Within r2SCAN meta-GGA, Pt4MgSc5 [P4/mmm] is found to have a colour CIELAB (L*) of 76, a colour CIELAB (a*) of 2, a colour CIELAB (b*) of 19 and a colour CIELAB (C*) of 19.

AlCo6Mn5 [Cmmm] was studied in r2SCAN meta-GGA, where its magnetisation equals 1.70 T and its spin polarisation at Fermi level equals 94 %.

Au2Mg2Sb [P4/mbm] was studied in r2SCAN meta-GGA (remark: metallic, and in good metals electrons carry most of the heat), where its bulk over shear modulus equals 3.64, its longitudinal sound speed equals 3.38 km/s, its transverse sound speed equals 1.52 km/s, its mean sound speed equals 1.71 km/s, its Debye temperature equals 189 K and its minimum lattice thermal conductivity equals 0.49 W/(m K).

Within RPA+ on HSE06's orbitals, diffusion of interstitial W in zinc-blende BN (q=+2) (remark: r2SCAN's value in the smaller cell, where this and the later corrections are taken, differs from the larger cell's by 0.29 eV; this method missed its lab check) is found to have a migration barrier (in all three dimensions) of 2.09 eV.

Sc2YSiC [P4/mmm] was studied in r2SCAN meta-GGA, where its width of hyperbolic range equals 0.00 eV and its mean interband ε2 from 800 to 2500 nm equals 11.

Within DFT (PBEsol), CoHf2N [Cmcm] (uniaxial ε_[010] = -2.4%, ε⊥ = 0) is found to have a lowest optical phonon at the zone centre (negative if imaginary) of 59.82 cm⁻¹.

Within r2SCAN meta-GGA, Be16CoFe3Si4 [P-43m] is found to have a density of 4.06 g/cm³, an energy above competing phases of 10 meV/atom, a cohesive energy of 4.25 eV/atom and a states at Fermi level of 0.19 per eV per atom.

Cu4NiAl [P4/mmm] was studied in DFT (PBEsol) (remark: doubtful: it relaxed to a cell whose proportions differ from the given one's by over 8%), where its Drude plasma energy (mean over directions) equals 6.164 eV, its Drude plasma energy (in the basal plane) equals 6.145 eV, its Drude plasma energy (along c) equals 6.201 eV, its resistivity times mean free path, ρλ (mean over directions) equals 8.388 10⁻¹⁶ Ω m², its resistivity times mean free path, ρλ (in the basal plane) equals 8.363 10⁻¹⁶ Ω m² and its resistivity times mean free path, ρλ (along c) equals 8.439 10⁻¹⁶ Ω m².

the SnPdY (1 0 1) surface [Pnma] (top layer Y, then SnPdY) was studied in r2SCAN meta-GGA, where its work function equals 3.34 eV.

C2H7N5O4 [P21/c] was studied in HSE06 hybrid DFT, where its theoretical least direct gap equals 3.62 eV and its theoretical band gap with spin-orbit coupling equals 3.54 eV.

V3TaSnO12 [R3c] was studied in r2SCAN meta-GGA (remark: signs depend on the cell's orientation), where its second-harmonic coefficient (d33) equals -2.34 pm/V, its second-harmonic coefficient (d31) equals -1.12 pm/V and its second-harmonic coefficient (d22) equals 0.31 pm/V.

Within r2SCAN+rVV10, a MgS(100)/rhombohedral Ga2O3(01-12) stack is found to have a work of separation of 1.88 J/m², a shortest distance across of 2.04 Å and an interface dipole of -0.512 eV.

Within r2SCAN+rVV10, PdN2F3 [C2/m] is found to have an energy above hull of 111 meV/atom, a cohesive energy of 3.69 eV/atom and a density of 3.67 g/cm³.

Within r2SCAN meta-GGA, AlY3Mg2 [P-3m1] is found to have a density of states within about 0.2 eV of the Fermi level of 0.838 states/eV per atom, a shear modulus (Hill average) of 35.29 GPa, a Young's modulus (Hill average) of 86.28 GPa, an elastic constant C11 of 115.6 GPa, an elastic constant C12 of 27.54 GPa and an elastic constant C13 of 13.66 GPa.

Within r2SCAN meta-GGA, MgZr2 [R-3m] is found to have an elastic constant (C11) of 131 GPa, an elastic constant (C12) of 44.8 GPa, an elastic constant (C13) of 38.0 GPa, an elastic constant (C33) of 144 GPa, an elastic constant (C44) of 44.2 GPa and an elastic constant (C14) of 4.3 GPa.

Within r2SCAN meta-GGA, AlAuAg4 [Cmmm] is found to have a states at the Fermi level per eV per atom of its element (Ag 4d) of 0.046, a states at the Fermi level per eV per atom of its element (Au 5d) of 0.070 and a states at the Fermi level per eV per atom of its element (Al 3p) of 0.48.

Within r2SCAN meta-GGA, the (001) surface of Y2Ni2Sn [Immm] (ending in Y over Ni2Sn) is found to have a work function of 2.33 eV.

rutile (TiO2) was studied in revTPSS, where its isotropic shear modulus equals 108 GPa, its isotropic Young's modulus equals 279 GPa, its isotropic Poisson's ratio equals 0.289, its elastic constant C11 equals 267 GPa, its elastic constant C12 equals 191 GPa and its elastic constant C13 equals 157 GPa. Measurements on it find a shear modulus of 111 GPa (rutile), a Young's modulus of 282 GPa (rutile, polycrystal, 298 K), a Poisson's ratio of 0.27 (rutile, ceramic, fully dense), a C11 of 269 GPa, a C12 of 176 GPa (rutile, single crystal, 293 K) and a C13 of 149 GPa (rutile, single crystal, 293 K).

Within r2SCAN meta-GGA, GaCoFeNb [F-43m] is found to have a volume of 13.2 Å³ per atom.

Within BEEF-vdW, a Mo atom occupying a Ta lattice site in Pd9Ta2Mg [P4/mmm] (substitution level 1/8) (remark: doubtful: it includes the strain energy of another functional's geometry) is found to have a substitution energy of 1.76 eV.

Within B3LYP, chalcopyrite AlAgTe2 (lattice parameters and atomic positions from r2SCAN+rVV10) is found to have a theoretical least direct gap of 2.40 eV. As measured, AlAgTe2 (I-42d) has a band gap of 2.3 eV.

TaW3SSe7 [P3m1] (-1.5% uniaxial strain along [11-20], other dimensions held) was studied in HSE06+D3(BJ), where its density of states within about 0.4 eV of the Fermi level equals 0.144 states/eV per atom.

CrSbSe [P213] was studied in r2SCAN meta-GGA, where its highest phonon frequency equals 247 cm-1, its mean phonon frequency equals 163 cm-1, its Debye temperature of the mean phonon frequency equals 313 K, its widest phonon gap equals 45 cm-1, its zero point energy equals 30.4 meV/atom and its isochoric specific heat at 298 K equals 0.279 J/(g K).

Within r2SCAN with HSE06 band edges, a Be atom occupying a B lattice site in stillwellite-type BaBPO5 (in the growth regime where the defect forms most readily) (remark: further charges may be stable) is found to have a formation energy with Fermi level at valence band top (charge +1) of 1.36 eV, a formation energy with Fermi level at valence band top (charge 0) of 1.10 eV and a formation energy with Fermi level at valence band top (charge -1) of 2.84 eV.

MnIn2SeS3 [P1] was studied in r2SCAN+rVV10, where its mean Bader basin volume (Mn) equals 14.5 Å³, its mean Bader basin volume (In) equals 19.2 Å³, its mean Bader basin volume (Se) equals 33.3 Å³ and its mean Bader basin volume (S) equals 30.3 Å³.

GaAl2P3 [Cmc21] was studied in B3LYP, where its theoretical smallest direct gap equals 3.092 eV.

Within r2SCAN+rVV10, PdNa2H2 [I4/mmm] is found to have a magnetic moment of 0.00 μB per atom.

Pm-3m LaPb3(100) on Cmc21 Cs2S3(010) was studied in r2SCAN+rVV10 with HSE06 band edges (remark: this method failed a lab check: a barrier's change between two metals on one substrate), where its electron barrier equals 0.50 eV and its hole barrier equals 1.92 eV.

Cu5In [P4/mmm] was studied in r2SCAN meta-GGA, where its permittivity at 633 nm (ε1) equals -12 and its permittivity at 633 nm (ε2) equals 8.0.

Within r2SCAN+rVV10, CsBePaS4 [P21/m] is found to have a volume of 24.5 Å³ per atom.

Within r2SCAN+rVV10 shifted to the HSE06 gap, SnN2Se2 [C2/m] is found to have a refractive index at long wavelengths of 2.43, an electronic permittivity of 5.90, a refractive index at 589 nm of 2.68, a birefringence at long wavelengths of 0.278, a birefringence at 589 nm of 0.453 and an onset of direct absorption at 1 per μm of 2.03 eV.

Within r2SCAN meta-GGA, Au2Cu3Y [P6/mmm] is found to have a reflectance (450 nm) of 47 %, a reflectance (550 nm) of 56 %, a reflectance (633 nm) of 61 % and a reflectance (650 nm) of 63 %.